Compound	Space group	Theory	Result	experiment
ZrNI	P21/c	HSE06	computed least direct gap 2.50 eV	-
Li3AgO2 (lithium silver oxide)	Ibam	r2SCANh	computed least direct gap 3.10 eV; density 4.29 g/cm³; energy above competing phases 93 meV/atom	-
Ag2HgI4	I-4	HSE06	computed least direct gap 2.20 eV	Ag2HgI4 (I-4): band gap = 2.45 eV (nanostructure, diffuse reflectance)
Cd(SCN)2	C2/m	HSE06	computed least direct gap 4.38 eV	-
LiCaN	Pnma	HSE06	computed least direct gap 2.42 eV; density 2.40 g/cm³; energy above competing phases -37 meV/atom	-
CsK3Se2	P-3m1	HSE06	computed least direct gap 2.88 eV	-
In2S3	I41md	HSE06	computed least direct gap 2.88 eV; density 3.47 g/cm³; energy above competing phases 30 meV/atom	In2S3 (β, I41/amd): smallest direct gap = 2.03 eV (300 K, optical), density = 4.613 g/cm³ (single crystal)
Rb2TlCrF6 (rubidium thallium chromium fluoride)	Fm-3m	r2SCAN+U	computed least direct gap 4.20 eV	-
CsAlSi (cesium aluminum silicide)	P63/mmc	HSE06	computed least direct gap 0.57 eV	-
Tl2TeBr2Cl4	I4/m	HSE06	computed least direct gap 3.22 eV	-
K2AlF5 (potassium aluminum fluoride)	P4/mmm	HSE06	computed least direct gap 8.82 eV	-
SrSnTeO6	P312	HSE06	computed least direct gap 4.82 eV; density 5.44 g/cm³; energy above competing phases -35 meV/atom	-
SrO (strontium oxide)	P63/mmc	HSE06	computed least direct gap 4.03 eV	SrO (NaCl structure, Fm-3m): smallest direct gap = 5.79 eV (2 K, at X)
Be2PN3	Cmc21	HSE06	computed least direct gap 6.48 eV	-
Rb2LiTl2Cl5	P4/m	r2SCAN+rVV10	computed least direct gap 4.40 eV	-
Rb3CuC4	I4/mmm	HSE06	computed least direct gap 3.59 eV; density 2.55 g/cm³; energy above competing phases 345 meV/atom	-
GeS2Br6F6	P-3	r2SCAN+D4	computed least direct gap 2.52 eV	-
CuZnSiB3S8	P-4	HSE06	computed least direct gap 3.54 eV	-
PbHgF8 (lead mercury fluoride)	P-1	HSE06	computed least direct gap 1.34 eV	-
mullite-type Bi2Ga4O9	-	r²SCAN	computed least direct gap 3.46 eV	band gap = 2.75 eV (powder)
LiF (lithium fluoride)	P42/mnm	HSE06	computed least direct gap 9.84 eV	LiF (NaCl structure, Fm-3m): band gap = 13.6 eV
Na2BeS2 (sodium beryllium sulfide)	Ibam	HSE06	computed least direct gap 4.91 eV	-
AlSbO4	I41md	HSE06	computed least direct gap 3.57 eV; density 5.80 g/cm³; energy above competing phases -109 meV/atom	-
LiCuO2 (lithium copper oxide)	P41212	HSE06	computed least direct gap 2.47 eV	-
Ba3Pb4Te5Se2	R-3m	HSE06	computed least direct gap 1.50 eV	-
Cs6PtS2 (cesium platinum sulfide)	P-3m1	r2SCAN+rVV10	computed least direct gap 1.85 eV	-
Na2MgSiS4	Pc	HSE06	computed least direct gap 4.73 eV	-
O1-NiO2	P-3m1	HSE06	computed least direct gap 2.75 eV	-
YSnSbO6	P21/c	HSE06	computed least direct gap 3.34 eV; density 6.31 g/cm³	-
Rb3Hg2F7 (rubidium mercury fluoride)	I4/mmm	HSE06	computed least direct gap 4.68 eV	-
RbYW2O8 (rubidium yttrium tungsten oxide)	P4/nnc	HSE06	computed least direct gap 6.14 eV; density 5.98 g/cm³; energy above competing phases 19 meV/atom	-
RbOH	P4mm	HSE06	computed least direct gap 5.66 eV	-